Computed values

EuCl$_2$F in C2/c by r2SCAN meta-GGA → formation energy -2.83 eV per atom
Hf$_{10}$CuGa$_2$Sb$_5$ in Cm by r²SCAN+rVV10 → formation energy -0.62 eV per atom
SrCuPdF6 in C2 by r²SCAN+U → formation energy -2.47 eV per atom
HfW$_2$N in Cmmm by HSE06 hybrid DFT → formation energy -0.28 eV per atom
Na$_2$Ti$_6$O$_{13}$ in C2/m by rev-vdW-DF2 → formation energy -3.06 eV per atom; vs lab value: formation enthalpy -6320 kJ/mol (powder, 298.15 K, hydrofluoric acid solution calorimetry)
Ti2Ni4ZnAl in P-3m1 by SevenNet-0 (machine-learned potential) → formation energy -0.50 eV per atom
TiICl3 in P21/m by r²SCAN+rVV10 → formation energy -1.61 eV per atom
Zn$_2$Sn$_3$O$_8$ in C2/m by r²SCANh → formation energy -1.72 eV per atom
monoclinic Cs₂Nd₂US₆ in C2/m by r²SCAN+rVV10 → formation energy -2.04 eV per atom
Hf$_4$Ir$_3$Cu in Pmm2 by r2SCAN meta-GGA → formation energy -0.82 eV per atom
Sc$_2$RuGa$_2$ in C2/m by r2SCAN meta-GGA → formation energy -0.62 eV per atom
rock-salt ZrN in Fm-3m by r²SCAN+rVV10 → formation energy -2.02 eV per atom; vs lab value: formation enthalpy -365.5 kJ/mol (298 K)